Calculated properties

Formula, Space group, System, Method, Remark, Result, observed
hexagonal Co₂SbTe₂, "P6₃/mmc, #194", -, r²SCAN+rVV10, -, unscreened Drude plasma frequency ħω_p 3.93 eV; smallest principal Drude plasma energy ħω_p 2.24 eV; lowest-energy plasmon 6.69 eV; plasmonic figure of merit −ε′/ε″ at 633 nm 0.02; solar absorptance of an opaque sample 45 %; visible light transmission (VLT) through a 10 nm film 31 %, -
orthorhombic AlPSe₄, "I222, #23", -, r²SCAN+rVV10 shifted to the HSE06 gap, -, refractive index along the a axis at 589 nm 2.60; refractive index n along [010] at λ = 589 nm 2.36; nc(589 nm) 2.38, -
trigonal TiPt₂S₅Se, "P3m1, #156", -, M06-SX, -, calculated electronic band gap 0.82 eV, -
Al, Fm-3m, -, r²SCANh, -, atomic volume 15.8 Å3/atom, volume = 16.41 Å³/atom (diffraction)
orthorhombic Rh₅Ge₂Si, "Pbam, #55", "(100) face, thickness t = 5.4 Å", DFT-r2SCAN, -, mean nearest-neighbour distance 2.415 angstrom; separation of the film's two opposite outermost atomic planes 4.317 angstrom; minimum interatomic distance 2.377 angstrom, -
hexagonal La₃Se₅, "P6₃/mcm, #193", -, r²SCAN+rVV10, -, DOS at EF 0.058 per eV per atom, -
trigonal LiTaCl₆, "P3̄1m, #162", -, r²SCAN+rVV10, -, energy spacing of the two uppermost valence bands 0.30 eV, -
NaPb2CeS4, P2/m, -, r²SCAN+rVV10, -, "3p-projected electron count per S site in the occupied bands 4.7; sulfur 3p band centre (filled states only, valence band top at zero) -3.07 eV", -
Ta2Ru2SbAs, Pm, -, DFT-r2SCAN, -, formation energy relative to the convex hull 19 meV/atom; cohesive energy Ec 6.13 eV atom⁻¹; calculated density 11.42 g/cm³; formation energy with SOC -0.472 eV atom⁻¹, -
rhombohedral SrMgTe₂, "R3̄m, #166", -, r²SCAN+rVV10, -, "in-plane (ab) hole effective mass 0.93 m0; m*h,∥c 0.23 m0", -
tetragonal BaIr₂B₂, "I4/mmm, #139", -, PBEsol+SOC, -, a-axis resistivity at room temperature 22 μΩ-cm; ρ (I ∥ c) at room temperature 35 μΩ-cm, -
SrPtAs, P63/mmc, -, DFT-r2SCAN, -, absorption cross section per unit volume of a small sphere in water from 400 to 700 nm 28 μm²/μm³; absorption cross section per unit volume of a small sphere in water from 700 to 1350 nm 4.6 μm²/μm³, -
monoclinic K₂MnZr₂Te₆, "C2/m, #12", -, r²SCAN+rVV10, -, electron DOS effective mass 3.6 m0; effective conduction band density of states (300 K) 1.7e+20 cm⁻³; energy of the next same-spin conduction band above the lowest conduction band 0.01 eV; hole effective mass mh* 0.69 m0; hole DOS effective mass 2.0 m0; VB effective density of states at room temperature 7.1e+19 cm⁻³, -
perovskite holmium chromite, -, 600 K, r²SCAN+U, -, median MFP of heat-carrying phonons 37 nm; v_median of heat-carrying phonons 3.1 km s⁻¹; median lifetime of heat-carrying phonons 11 ps, -
trigonal HgGeTe, "P3m1, #156", 300 K, r²SCAN+rVV10, "metallic, and in good metals electrons carry most of the heat; the lattice part leaves out scattering by electrons, so may be too high", intragrain lattice thermal conductivity along a for a grain size of 100 nm 1.0 W/m-K; intragranular κ_lat along the b axis (grain size 100 nm) 1.0 W/m-K; grain-interior phonon thermal conductivity parallel to c at 100 nm grain size 0.73 W/m-K, -
Co2TiGe, Fm-3m, -, DFT-r2SCAN, -, average Bader volume per Co atom 12.5 Å³; average Bader volume per Ti atom 9.1 Å³; average Bader volume per Ge atom 14.7 Å³, -